[PET-OMAD-S (machine-learned potential)] BaSr2Al3Si3H3 (space group R3): Voigt–Reuss–Hill shear modulus = 38.31 GPa, modulus of elasticity (Hill average) = 92.02 GPa, maximum zone-centre vibrational frequency of the computational cell = 1184 1/cm, formation energy referenced to the P3m1 phases of SrAlSiH and BaAlSiH = 2.493 meV atom⁻¹, ν_VRH = 0.201, speed of sound (longitudinal, polycrystalline) = 5.416 km s⁻¹
[PET-OMAD-S (machine-learned potential)] wurtzite CdS (space group P63mc): Voigt–Reuss–Hill shear modulus = 16.61 GPa, modulus of elasticity (Hill average) = 45.62 GPa, elastic tensor component C11 = 83.31 GPa, elastic tensor component C12 = 52.24 GPa, elastic tensor component C13 = 44.03 GPa, elastic tensor component C33 = 94.25 GPa; vs measured: shear modulus 15 GPa, Young's modulus 41 GPa (polycrystal, 298 K), C11 90.7 GPa, C12 50.4 GPa (wurtzite), C13 47.3 GPa, C33 91.83 GPa (wurtzite, single crystal, 300 K, adiabatic)
[PET-OMAD-S (machine-learned potential)] Li3NaH4 (space group Pm-3m): Voigt–Reuss–Hill shear modulus = 22.37 GPa, modulus of elasticity (Hill average) = 56.36 GPa, maximum zone-centre vibrational frequency of the computational cell = 1094 1/cm, ν_VRH = 0.260, speed of sound (longitudinal, polycrystalline) = 8.185 km s⁻¹, transverse sound velocity vt of the polycrystalline aggregate = 4.664 km s⁻¹
[PET-OMat-S (machine-learned potential)] delafossite CuRhO2 (space group R-3m): Voigt–Reuss–Hill shear modulus = 32.20 GPa, modulus of elasticity (Hill average) = 90.40 GPa, elastic tensor component C11 = 199.5 GPa, elastic tensor component C12 = 92.56 GPa, elastic tensor component C13 = 138.0 GPa, elastic tensor component C33 = 371.7 GPa
[DFT (PBE)] HfTi2B6 (space group R-3m): Voigt–Reuss–Hill shear modulus = 247.1 GPa, modulus of elasticity (Hill average) = 557.2 GPa, maximum zone-centre vibrational frequency of the computational cell = 867.6 1/cm, ν_VRH = 0.128, speed of sound (longitudinal, polycrystalline) = 9.165 km s⁻¹, transverse sound velocity vt of the polycrystalline aggregate = 5.988 km s⁻¹
[PET-OMAD-S (machine-learned potential)] SrAg2Si2 (space group I4/mmm): Voigt–Reuss–Hill shear modulus = 44.45 GPa, modulus of elasticity (Hill average) = 112.0 GPa, elastic tensor component C11 = 135.3 GPa, elastic tensor component C12 = 28.32 GPa, elastic tensor component C13 = 60.85 GPa, elastic tensor component C33 = 133.7 GPa
[PET-OMAD-S (machine-learned potential)] SrAs2O6 (space group P-31m): Voigt–Reuss–Hill shear modulus = 57.51 GPa, modulus of elasticity (Hill average) = 147.6 GPa, elastic tensor component C11 = 265.8 GPa, elastic tensor component C12 = 106.0 GPa, elastic tensor component C13 = 55.56 GPa, elastic tensor component C33 = 135.0 GPa
[DFT (PBEsol)] K8Se3S (space group Pm-3m): Voigt–Reuss–Hill shear modulus = 9.14 GPa, modulus of elasticity (Hill average) = 23.56 GPa, maximum zone-centre vibrational frequency of the computational cell = 159.3 1/cm, formation energy referenced to the Fm-3m phases of K2S and K2Se = 2.224 meV atom⁻¹, ν_VRH = 0.289, speed of sound (longitudinal, polycrystalline) = 3.680 km s⁻¹